DFT results

Formula  Symmetry  System  Theory  Remark  Mean atomic volume [Å³/atom]  experiment
La2MgZn  P4/mmm  -  DFT-r2SCAN  -  28.7  -
TlIn2NpCl6  C2/m  -  r²SCAN+U  -  34.8  -
pyrochlore Sc2Si2O7  -  -  DFT (LDA)  -  8.9  Sc2Si2O7 (C2/m): volume = 11.47 Å³/atom (diffraction)
LiAgB2Te4  I-4  -  revTPSS  -  23.4  -
Ho2O2S  P-3m1  -  DFT-r2SCAN  -  16.1  -
Hf2Nb2WC5  R3m  R3m order with 30% unlike pairs  DFT-PBEsol  -  11.3  -
Cu6Hg3As4S12  R3  -  DFT-r2SCAN  -  20.5  volume = 20.31 Å³/atom (diffraction)
AgSnI3  P1  -  DFT-PBEsol  doubtful  35.8  -